Simulation summary

Calculations on V2O3F in P4/m, tetragonal with r²SCAN+U yield a bulk modulus of 99 GPa. Calculations on NaCaI3 in R3c with r2SCAN meta-GGA yield a bulk modulus of 18 GPa. Calculations on Co2AlGe2 in P-3m1, trigonal with PET-OMat-S (machine-learned potential) yield a bulk modulus of 141 GPa. With r2SCAN meta-GGA, we obtain for Sc5Si3 in P63/mcm, hexagonal a bulk modulus of 92 GPa. Calculations on EuAgTeF in P4/nmm, tetragonal with SevenNet-l3i5 (machine-learned potential) yield a bulk modulus of 44 GPa. Calculations on LuScCr4Si4 in C2/m with r2SCAN meta-GGA yield a bulk modulus of 105 GPa. With r2SCAN meta-GGA, we obtain for PdP3O9 in P-1, triclinic a bulk modulus of 28 GPa. Calculations on IrGe in Pnma, orthorhombic with r2SCAN meta-GGA yield a bulk modulus of 186 GPa. With r²SCAN+U, we obtain for Bi2ZnCoO6 in R3 a bulk modulus of 122 GPa. Calculations on Ag2CuGaS4 in I-4, tetragonal with r2SCAN meta-GGA yield a bulk modulus of 73 GPa. Calculations on SrLa5Zn4 in P4/mmm, tetragonal with r2SCAN meta-GGA yield a bulk modulus of 34 GPa. Calculations on BaSrPdSi in R3m, rhombohedral with r²SCAN+rVV10 yield a bulk modulus of 21 GPa. With r2SCAN meta-GGA, we obtain for Pd4AuSb in C2/m, monoclinic a bulk modulus of 163 GPa. With GFN1-xTB (tight binding), we obtain for Mo3Se3S2Te in Cm, monoclinic (remark: doubtful: it relaxed to a cell whose proportions differ from the given one's by over 8%) a bulk modulus of 60 GPa. With r2SCAN meta-GGA, we obtain for Sr3Pt in P6322, hexagonal a bulk modulus of 21 GPa. Calculations on alpha-Al2O3 in R-3c (on the r2SCAN structure) with AFQMC, under hydrostatic pressure (remark: in a supercell of 10 atoms, carried to the infinite crystal by the RPA) yield a bulk modulus of 255 GPa. Measurements on Al2O3 (R-3c) find a bulk modulus of 253.5 GPa (295 K, Voigt-Reuss-Hill average of measured elastic constants). With r²SCAN+rVV10, we obtain for Ba7Ga4Sb9 in Pmmn, orthorhombic a bulk modulus of 35 GPa. Calculations on CaGa2Bi2 in R-3m with r²SCAN+rVV10 yield a bulk modulus of 43 GPa. With r2SCAN meta-GGA, we obtain for AgMnZrS4 in Imma a bulk modulus of 69 GPa. Calculations on SbAlCl6 in C2/m, monoclinic with PET-OMat-S+D3(BJ) (machine-learned potential) yield a bulk modulus of 7 GPa. Calculations on Ba3Pd2Bi7 in Cmmm, orthorhombic with r²SCAN+rVV10 yield a bulk modulus of 50 GPa. Calculations on lanthanum iron borate (LaFe3(BO3)4) in R32, rhombohedral with r²SCAN+U yield a bulk modulus of 174 GPa. Calculations on ordered Hf1.5Zr0.5OTe in P3m1, trigonal (on the lattice of Hf3ZrC2Te2) with r2SCAN meta-GGA yield a bulk modulus of 123 GPa. With r2SCAN meta-GGA, we obtain for Ca3Ag2Au4 in C2/m, monoclinic a bulk modulus of 63 GPa.